The first ionization energy of palladium (Pd) is 8.34 eV. The measured first ionization energy of silver (Ag) is 7.58 eV. What is the first ionization energy of tin (Sn)? It is 7.34 eV. The first ionization energy of oxygen (O) is 13.62 eV.